Calculated properties

According to DFT (r2SCAN), Ti₃MnLi₄S₈ (space group R3̄m) has an E above hull of 9 meV atom⁻¹, a cohesive energy (E_coh) of 4.48 eV atom⁻¹, a DOS at E_F of 0.21 per eV per atom, a bare electronic specific heat coefficient γ of 8.0 mJ/(mol K²) and a mass density of 3.05 g/cm^3.
According to DFT (r2SCAN), SnZn₃Ag₁₂ (space group P4/mmm) has an E above hull of 28 meV atom⁻¹, a cohesive energy (E_coh) of 2.62 eV atom⁻¹, a DOS at E_F of 0.26 per eV per atom, a bare electronic specific heat coefficient γ of 9.8 mJ/(mol K²), a mass density of 9.79 g/cm^3 and an energy of formation including the spin-orbit interaction of 0.007 eV atom⁻¹.
According to DFT (r2SCAN), La6Pd13Zn4 (space group Im-3m) has a vibrational entropy at 50 K of 152 J/(mol K), a vibrational entropy at 100 K of 414 J/(mol K), a vibrational entropy at 200 K of 766 J/(mol K), a vibrational entropy at 298 K of 987 J/(mol K), a vibrational entropy at 600 K of 1382 J/(mol K) and a vibrational entropy at 1000 K of 1674 J/(mol K).
According to r2SCAN+rVV10, Rb2Te2 (space group Pbam) has a vibrational entropy at 50 K of 50.4 J/(mol K), a vibrational entropy at 100 K of 106.0 J/(mol K), a vibrational entropy at 200 K of 171.2 J/(mol K), a vibrational entropy at 298 K of 210.4 J/(mol K), a vibrational entropy at 600 K of 279.6 J/(mol K) and a vibrational entropy at 1000 K of 330.4 J/(mol K).
According to PBEsol+DMFT, Co4Pt3Ni (space group Immm) has a γ of 137.52 mJ/(mol K²).
According to DFT (r2SCAN), Sr5Zn4Al (space group P4/mmm) has an E above hull of 61 meV atom⁻¹, a cohesive energy (E_coh) of 2.00 eV atom⁻¹, a DOS at E_F of 0.65 per eV per atom, a bare electronic specific heat coefficient γ of 15.2 mJ/(mol K²) and a mass density of 4.07 g/cm^3.
According to DFT (r2SCAN), Ag₂Na₄AsP (space group Amm2) has a vibrational entropy at 50 K of 40.8 J/(mol K), a vibrational entropy at 100 K of 117.6 J/(mol K), a vibrational entropy at 200 K of 232.0 J/(mol K), a vibrational entropy at 298 K of 306.4 J/(mol K), a vibrational entropy at 600 K of 443.2 J/(mol K) and a vibrational entropy at 1000 K of 544.0 J/(mol K).
According to DFT (r2SCAN), L12 Rh₃Ta has a C_v(50 K) of 24.0 J/(mol K), a C_v(100 K) of 63.2 J/(mol K), a C_v(200 K) of 88.0 J/(mol K), a C_v(298 K) of 94.4 J/(mol K), a C_v(600 K) of 98.4 J/(mol K) and a C_v(1000 K) of 99.2 J/(mol K).
According to DFT (r2SCAN), MoNi14Ge (space group P4/mmm) has an E above hull of 51 meV atom⁻¹, a cohesive energy (E_coh) of 4.69 eV atom⁻¹, a DOS at E_F of 1.16 per eV per atom, a bare electronic specific heat coefficient γ of 43.7 mJ/(mol K²) and a mass density of 9.40 g/cm^3.
Experimentally, Ag2CO3 (P21/m) at ambient pressure has a heat capacity of 112.3 J/(mol K) (298 K) and a standard entropy of 167 J/(mol K) (298.15 K, evaluated compilation). According to DFT (r2SCAN), monoclinic silver carbonate (Ag2CO3) (at 4 gigapascals) has a lowest q = 0 optical phonon frequency ν_opt (minus sign if imaginary) of 18.48 cm⁻¹, an α_V/3 (300 K) of 13.60 ppm/K, a mode-averaged Grüneisen parameter at T = 300 K of 1.250, an isobaric heat capacity at 300 K of 107.28 J/(mol K) and an entropy S at T = 298.15 K of 153.36 J/(mol K).
At the r2SCAN, harmonic level, Ga₂BaSe₄ (space group Cccm) shows a ratio of the frequencies just above and just below the lowest phonon gap in r2SCAN (1 for a gapless spectrum) of 1.11, a DFT-r2SCAN zero point energy of 26.2 meV atom⁻¹ and a S_vib(298 K, r2SCAN) of 275.8 J/(mol K).
According to PBEsol+DMFT, Ti₂W₃Ta₂ (space group R3̄m) (fixed Ta₂W₃Mo₂ cell) has a γ of 24.241 mJ/(mol K²).
According to PBEsol+DMFT, α-iron disilicide (FeSi2) has a γ of 2.532 mJ/(mol K²).
According to DFT (r2SCAN), YAcAu2Si2 (space group P-3m1) has an E above hull of 0.0 meV atom⁻¹, a cohesive energy (E_coh) of 4.88 eV atom⁻¹, a DOS at E_F of 0.30 per eV per atom, a bare electronic specific heat coefficient γ of 4.20 mJ/(mol K²), a mass density of 9.30 g/cm^3 and an energy of formation including the spin-orbit interaction of -0.937 eV atom⁻¹.
According to DFT (r2SCAN), FeZrAs₂ (space group P4/nmm) has an E above hull of 35 meV atom⁻¹, a cohesive energy (E_coh) of 4.71 eV atom⁻¹, a DOS at E_F of 0.44 per eV per atom, a bare electronic specific heat coefficient γ of 4.20 mJ/(mol K²) and a mass density of 7.30 g/cm^3.
According to DFT (r2SCAN), Rh₃Nb₂Mg (space group P4/mmm) has an E above hull of 43 meV atom⁻¹, a cohesive energy (E_coh) of 5.63 eV atom⁻¹, a DOS at E_F of 0.81 per eV per atom, a bare electronic specific heat coefficient γ of 11.52 mJ/(mol K²) and a mass density of 9.30 g/cm^3.
At the DFT (r2SCAN) level, PdPt8Cu2 (space group C2/m) shows an E above hull of 28 meV atom⁻¹, a cohesive energy (E_coh) of 5.30 eV atom⁻¹, a DOS at E_F of 1.14 per eV per atom, a bare electronic specific heat coefficient γ of 29.5 mJ/(mol K²), a mass density of 18.52 g/cm^3 and an energy of formation including the spin-orbit interaction of -0.082 eV atom⁻¹.
In experiments on CuFeO2 (R-3m), the heat capacity is 19.13 cal/(mol K) (298 K). According to r2SCAN+U, quasi-harmonic to first order, at constant pressure, with the electrons' part, if any, 3R-cuprous ferrite (CuFeO2) has a C_p(300 K) from r2SCAN+U of 79.6 J/(mol K).
At the DFT (r2SCAN) level, Ni₅CaP₃ (space group Cmcm) shows an E above hull of 0.0 meV atom⁻¹, a cohesive energy (E_coh) of 4.71 eV atom⁻¹, a DOS at E_F of 0.45 per eV per atom, a bare electronic specific heat coefficient γ of 9.54 mJ/(mol K²) and a mass density of 6.06 g/cm^3.
According to DFT (r2SCAN), Sc5Mg2Rh2Au (space group P4/mbm) has an E above hull of 62 meV atom⁻¹, a cohesive energy (E_coh) of 4.38 eV atom⁻¹, a DOS at E_F of 0.89 per eV per atom, a bare electronic specific heat coefficient γ of 20.9 mJ/(mol K²), a mass density of 5.37 g/cm^3 and an energy of formation including the spin-orbit interaction of -0.600 eV atom⁻¹.
According to PBEsol+DMFT, AuNi₂W (space group P4/mmm) (fixed WNi₂Cu cell) has a γ of 5.092 mJ/(mol K²).
At the r2SCAN+U level, MnMgAsO₆ (space group P3̄1c) shows a C_v(50 K) of 12.6 J/(mol K), a C_v(100 K) of 48.6 J/(mol K), a C_v(200 K) of 118.8 J/(mol K), a C_v(298 K) of 161.1 J/(mol K), a C_v(600 K) of 205.2 J/(mol K) and a C_v(1000 K) of 216.9 J/(mol K).
At the DFT (r2SCAN) level, tricalcium uranate (Ca3UO6) (space group P2₁/c) shows a vibrational entropy at 50 K of 16 J/(mol K), a vibrational entropy at 100 K of 58 J/(mol K), a vibrational entropy at 200 K of 149 J/(mol K), a vibrational entropy at 298 K of 224 J/(mol K), a vibrational entropy at 600 K of 380 J/(mol K) and a vibrational entropy at 1000 K of 503 J/(mol K).
At the DFT (r2SCAN) level, RuTaBaAs₂ (space group I4̄m2) shows an E above hull of 69 meV atom⁻¹, a cohesive energy (E_coh) of 5.19 eV atom⁻¹, a DOS at E_F of 0.55 per eV per atom, a bare electronic specific heat coefficient γ of 6.45 mJ/(mol K²), a mass density of 8.44 g/cm^3 and an energy of formation including the spin-orbit interaction of -0.785 eV atom⁻¹.
According to DFT (PBEsol), MoSi2-type Al₂Fe has an entropy S at T = 298.15 K of 60.36 J/(mol K).
At the DFT (PBEsol) level, In3GaSb4 (space group I-42m) shows a lowest q = 0 optical phonon frequency ν_opt (minus sign if imaginary) of 38.06 cm⁻¹, an α_V/3 (300 K) of 4.978 ppm/K, a mode-averaged Grüneisen parameter at T = 300 K of 0.551, an isobaric heat capacity at 300 K of 193.28 J/(mol K) and an entropy S at T = 298.15 K of 346.00 J/(mol K).
At the DFT (r2SCAN) level, Cu7Zn2Ga2 (space group Imm2) shows an E above hull of 70 meV atom⁻¹, a cohesive energy (E_coh) of 3.30 eV atom⁻¹, a DOS at E_F of 0.25 per eV per atom, a bare electronic specific heat coefficient γ of 6.6 mJ/(mol K²) and a mass density of 8.47 g/cm^3.
At the DFT (r2SCAN) level, half-Heusler SnAuMg shows a C_v(50 K) of 29.7 J/(mol K), a C_v(100 K) of 54.0 J/(mol K), a C_v(200 K) of 68.1 J/(mol K), a C_v(298 K) of 71.7 J/(mol K), a C_v(600 K) of 74.1 J/(mol K) and a C_v(1000 K) of 74.4 J/(mol K).
At the DFT (r2SCAN) level, Co₃Fe (space group P4/mmm) shows an E above hull of 1 meV atom⁻¹, a cohesive energy (E_coh) of 4.82 eV atom⁻¹, a DOS at E_F of 0.62 per eV per atom, a bare electronic specific heat coefficient γ of 5.84 mJ/(mol K²) and a mass density of 8.64 g/cm^3.
At the DFT (r2SCAN) level, CoFe₁₄V (space group Cmmm) shows an E above hull of 10 meV atom⁻¹, a cohesive energy (E_coh) of 4.73 eV atom⁻¹, a DOS at E_F of 0.55 per eV per atom, a bare electronic specific heat coefficient γ of 20.8 mJ/(mol K²) and a mass density of 7.92 g/cm^3.
According to DFT (r2SCAN), AlSc₃C₄ (space group Immm) has an E above hull of 13 meV atom⁻¹, a cohesive energy (E_coh) of 6.33 eV atom⁻¹, a DOS at E_F of 0.22 per eV per atom, a bare electronic specific heat coefficient γ of 4.08 mJ/(mol K²) and a mass density of 3.77 g/cm^3.
At the DFT (r2SCAN) level, MoRh4 (space group I4/m) shows an E above hull of 76 meV atom⁻¹, a cohesive energy (E_coh) of 5.62 eV atom⁻¹, a DOS at E_F of 1.12 per eV per atom, a bare electronic specific heat coefficient γ of 13.15 mJ/(mol K²) and a mass density of 12.03 g/cm^3.